We ran HSE06 on monoclinic calcium scandium ruthenium oxide (Ca2ScRuO6) [P21/c, No. 14] and found that its calculated band gap is 2.25 eV.
We ran PBEsol on TeO<sub>3</sub> [R-3c] (-2% (0001) biaxial strain) and found that its strain energy is 4.559 meV atom⁻¹ and its average of the two in-plane principal stresses (tension taken as positive) is -2.856 GPa.
When the (110) surface of Be2Si2As3P [C2] (ending in half a plane of As over Be, from the bulk band edges) is calculated with HSE06, the surface ionization potential (IP) is 5.20 eV.
When conduction-band electrons in LiInRh<sub>4</sub>O<sub>8</sub> [F-43m] is calculated with r2SCAN+SOC (remark: The undoped crystal's own electrons and holes change the coefficient by 10 μV/K or more up to 10¹⁸ per cm³ at 900 K, and the second set's often at heavier doping and lower temperature too. Those values hang on the gap, and on giving electrons and holes the same relaxation time. r2SCAN usually makes a gap too narrow. HSE06 gives these bands a gap of 2.36 eV), the thermoelectric power (TEP) at 600 K with doping of 1e+18 per cubic centimetre is -598 μV/K, the thermoelectric power (TEP) at 600 K with doping of 1e+19 per cubic centimetre is -402 μV/K, the thermoelectric power (TEP) at 600 K with doping of 1e+20 per cubic centimetre is -212 μV/K and the thermoelectric power (TEP) at 600 K with doping of 1e+21 per cubic centimetre is -71 μV/K.
We ran r2SCAN on TiCuSiAs [P4/nmm] and found that its Ti-3d N(E<sub>F</sub>) per eV per Ti atom is 0.54, its Cu-3d N(E<sub>F</sub>) per eV per Cu atom is 0.052, its Si-3p N(E<sub>F</sub>) per eV per Si atom is 0.13, its As-4s N(E<sub>F</sub>) per eV per As atom is 0.003 and its As-4p N(E<sub>F</sub>) per eV per As atom is 0.13.
When Y<sub>3</sub>Zn<sub>9</sub>Si<sub>2</sub> [Immm] is calculated with r2SCAN, the plasma energy is 3.83 eV, the rms Fermi velocity ⟨v_F²⟩^(1/2) is 5.58 ×10⁵ m/s, the resistivity–mean free path product (ρλ) is 19.8 ×10⁻¹⁶ Ω m², the smallest principal plasma frequency is 3.30 eV, the largest principal value of ω<sub>p</sub> is 4.51 eV and the ρλ along the most favorable axis is 14.5 ×10⁻¹⁶ Ω m².
We ran r2SCAN+rVV10 on La<sub>5</sub>PdSe<sub>4</sub> [I4/mmm] and found that its nearest-neighbour La–Se distance is 3.02 Å and its nearest-neighbour La–Pd distance is 3.03 Å.
We ran rev-vdW-DF2 on CdAg<sub>6</sub>Al [P4/mmm] and found that its atomic volume is 17.3 A^3/atom.
We ran r2SCAN on RuB [P6<sub>3</sub>/mmc] and found that its ρ<sub>ph</sub>(300 K) along the best-conducting direction (r2SCAN, SOC-corrected where applicable) is 13.67 μΩ·cm.
When ordered ScSe<sub>0.5</sub>S<sub>0.5</sub> [R-3m] is calculated with anisotropic Eliashberg theory in r2SCAN, the anisotropic Migdal–Eliashberg critical temperature T<sub>c</sub> (r²SCAN, SOC-corrected where applicable) is 1.4 K.
When ZrAu<sub>8</sub> [I4/mmm] is calculated with r2SCAN, the nearest-neighbour Zr–Au distance is 2.90 Å and the d<sub>NN</sub>(Au–Au) is 2.92 Å.
When ZrVAs [I4/mmm] is calculated with r2SCAN, the atomic volume is 16.8 A^3/atom.
When Lu<sub>5</sub>In<sub>4</sub> [P6<sub>3</sub>/mcm] is calculated with r2SCAN+rVV10, the mass density is 9.79 g/cm^3, the energy above the convex hull of competing phases is 6 meV atom⁻¹, the cohesive energy E<sub>c</sub> is 4.22 eV/atom and the D(E<sub>F</sub>) is 0.65 per eV per atom.
When Se [C222<sub>1</sub>] is calculated with r2SCAN+rVV10 and r2SCAN, the frequency of the strongest IR mode is 296 cm-1, the intensity of the strongest IR band is 6.20 km/mol, the combined IR intensity of all vibrational modes is 9.31 km/mol and the highest polar LO phonon frequency is 298 cm-1.
When a-Hf<sub>20.9</sub>Al<sub>12.8</sub>Zr<sub>1.8</sub>O<sub>64.5</sub> is calculated with r2SCAN+rVV10 (remark: a learned potential made the glass), the harmonic heat capacity at 500 K is 0.413 J/(g K) and the harmonic heat capacity at 600 K is 0.430 J/(g K).
When Al incorporated on the Ge site in a-GeO<sub>2</sub> (mean value for the sites sampled) is calculated with HSE06 (remark: this method missed its lab check; a learned potential made the glass), the 0 → -1 charge transition level above the valence band top, atoms fixed in the relaxed structure of charge state 0 is 3.26 eV, the vertical defect level below E<sub>c</sub>, charge state 0 to -1 is 1.96 eV, the -1 → 0 charge transition level above the valence band top, atoms fixed in the relaxed structure of charge state -1 is 0.48 eV and the vertical defect level below E<sub>c</sub>, charge state -1 to 0 is 4.75 eV.
We ran r2SCAN+DMFT at 600 K on ZnMn<sub>3</sub>O<sub>4</sub> [P-43m] (double counting: following, kelvin: 600) and found that its magnetic-ion contribution to the states at the poorer edge of the DMFT gap (0 if there is no gap or a wide band sets it) is 0.00 %.
We ran MACE-MPA-0 (machine-learned potential) on AuInI<sub>4</sub> [I-4] and found that its softest optical mode frequency at q = 0 (negative if unstable) is 11.60 cm-1.
As measured, CaO (Fm-3m) has a smallest direct gap of 7.08 eV (assigned to Γ though others put the least direct gap at X, at an unstated temperature). We ran r2SCAN on CaO [P4<sub>2</sub>/mnm] and found that its calculated direct band gap is 3.553 eV.
When a-Zr<sub>26.7</sub>Te<sub>6.7</sub>O<sub>66.7</sub> is calculated with r2SCAN with HSE06's shift (remark: a learned potential made the glass), the n at 633 nm is 2.196.
We ran r2SCAN on SrYIO<sub>6</sub> [P-31c] and found that its I-site V<sub>zz</sub> is 0.91 ×10²¹ V/m², its I quadrupolar asymmetry parameter η<sub>Q</sub> is 0.00, its absolute value of the nuclear quadrupole coupling constant of iodine is 15.2 MHz, its highest nuclear quadrupole resonance frequency of iodine is 4.56 MHz, its O-site V<sub>zz</sub> is 14.0 ×10²¹ V/m² and its O quadrupolar asymmetry parameter η<sub>Q</sub> is 0.09.
When the Mössbauer signal from 57Fe nuclei in Li<sub>4</sub>Fe<sub>5</sub>Sb<sub>3</sub>O<sub>16</sub> [Cm] is calculated with r2SCAN, the mean IS (rel. to alpha-iron) is 0.70 mm/s.
We ran r2SCAN on Sc2GaSi [Amm2] and found that its number of 3d electrons per scandium atom in filled states is 1.8, its occupied Sc 3d band centre relative to E<sub>F</sub> is -1.59 eV, its number of 4s electrons per gallium atom in filled states is 1.2, its occupied Ga 4s band centre relative to E<sub>F</sub> is -6.66 eV, its number of 4p electrons per gallium atom in filled states is 2.6 and its occupied Ga 4p band centre relative to E<sub>F</sub> is -2.62 eV.
In experiments on SnP2O6 (amorphous), the density is 3.38 g/cm³ (296 K). We ran r2SCAN on SnP<sub>2</sub>O<sub>6</sub> [C222<sub>1</sub>] and found that its E<sub>hull</sub> is 30 meV atom⁻¹, its cohesive energy E<sub>c</sub> is 5.11 eV/atom, its mass density is 3.12 g/cm^3 and its energy of formation including the spin-orbit interaction is -2.102 eV/atom.